Within the Bethe-Salpeter equation (on r2SCAN's bands), orthorhombic Cs2(NO2)Cl in Pmc21, No. 26 is found to have a lowest singlet exciton binding energy from the Bethe–Salpeter equation of 3.821 eV and a lowest-exciton singlet-triplet energy gap ΔEST of 1091.7 meV.
Within r2SCAN+U, monoclinic BiCdO2Cl in P21/m, No. 11 is found to have a volumetric mass density of 6.79 g cm⁻³ and an E_compound − E_competing phases of -31 meV/atom.
Cd2HgSe3 in I-4m2 was studied in PET-OMAD-S (machine-learned potential), where its bulk modulus B equals 51 GPa.
rhombohedral Ca4PNCl2 in R-3m, No. 166 was studied in HSE06, where its calculated minimum vertical gap between the valence and conduction bands equals 2.11 eV.
rock-salt CsF (at 4 GPa) was studied in PBEsol, where its electron band mass equals 0.55 m_0.
trigonal ZrSiC2 in P3m1, No. 156 (+1.2% uniaxial strain along [11-20]) was studied in r2SCAN, where its mean lateral strain ε_lat equals -0.352 %.
Within LDA, rock-salt TaC in Fm-3m (remark: doubtful) is found to have an electronic density of states near the Fermi level (within about 0.4 eV) of 0.314 states/eV per atom.
Within r2SCAN, orthorhombic Sr2Cu3O5 in Cmmm, No. 65 is found to have a minimum principal-axis plasma energy ħω_p,min of 0.53 eV, a fraction of incident solar radiation absorbed by a flat surface of 56 %, a localized surface plasmon resonance quality factor −ε1/ε2 at 633 nm of 0.00, a reflectivity at 633 nm of 29 % and a visible light transmittance of a film 10 nm thick of 81 %.
Within PET-OMat, anharmonic (SCPH), on a structure that the potential relaxed and DFT didn't, La2MgZrO6 in P21/c (temperature: 300) is found to have a MLIP-based SCPH anharmonicity σ at T = 300 K excluding zero-point fluctuations of 0.22.
Within PBEsol, Y2ScAlN4 in R-3m is found to have a heat of formation of -1.67 eV/atom.
trigonal LiLu3O5 in P-3, No. 147 was studied in HSE06, where its heat of formation equals -3.33 eV/atom.
Within MACE-MPA-0 (machine-learned potential), rhombohedral ZnSiO3 in R-3c, No. 167 (remark: without LO-TO splitting) is found to have an ω_max(Γ) of 989 cm⁻¹.
Within PBE0, monoclinic BeP2O6 in C2, No. 5 is found to have a calculated energy band gap of 8.87 eV.
When Bi2Ge2Te5 (trigonal, P-3m1) is measured, the density is 7.28 g/cm³ (87 K, from X-ray cell). trigonal Bi2Ge2Te5 in P3m1, No. 156 was studied in r2SCAN+rVV10, where its volumetric mass density equals 7.10 g cm⁻³ and its cohesion energy equals 3.01 eV/atom.
Within PBE, orthorhombic Hg2ZnTe2Cl2 in I212121, No. 24 is found to have a mean atomic volume of 32.8 Å^3/atom.
Within HSE06, cubic ordered BaHf0.5Ti0.5O3 in Fm-3m, No. 225 is found to have a magnetic moment per atom of 0.00 μB/atom.
rhombohedral ordered In0.5GaAl0.5O3 in R3, No. 146 (R3 order with 54% unlike pairs) was studied in PBE0@PBE, where its calculated energy band gap equals 5.05 eV.
Experimentally, Mo2N (I41/amd) has a density of 9.3 g/cm³ (β, tetragonal). Within r2SCAN+rVV10, beta-Mo2N is found to have a volumetric mass density of 9.59 g cm⁻³, an E_compound − E_competing phases of 42 meV/atom, a cohesion energy of 5.97 eV/atom and an electronic DOS g(EF) of 0.66 per eV per atom.
Within LDA, a free-standing 2D crystal of monoclinic HfPtS4 in P2/m, No. 10 (1 layer) (remark: doubtful: the cell's symmetry or starting geometry may have kept it from a lower structure) is found to have a surface electron affinity of 5.46 eV.
Experimentally, ScNi5 (P6/mmm) has a volume of 12.34 Å³/atom (diffraction). Within PBE, hexagonal ScNi5 in P6/mmm, No. 191 is found to have a mean atomic volume of 12.9 Å^3/atom.
Within PBEsol, triclinic Ba3Ge7S17 in P1, No. 1 (compare: mixture) is found to have a volume calculated with the PBEsol functional of 23.59 Å^3/atom and a PBEsol formation energy of -0.765 eV/atom.
Within r2SCAN+U, orthorhombic CsCuTiF7 in Cmcm, No. 63 is found to have a mean atomic volume of 15.9 Å^3/atom.
tetragonal BaMgSbAs in I4/mmm, No. 139 was studied in r2SCAN+rVV10, where its mean atomic volume equals 29.0 Å^3/atom.
Experiment gives KI (Fm-3m) a formation enthalpy of -327.9 kJ/mol (compiled standard enthalpy). KI in Fm-3m was studied in SevenNet-0 (machine-learned potential), where its heat of formation equals -1.62 eV/atom.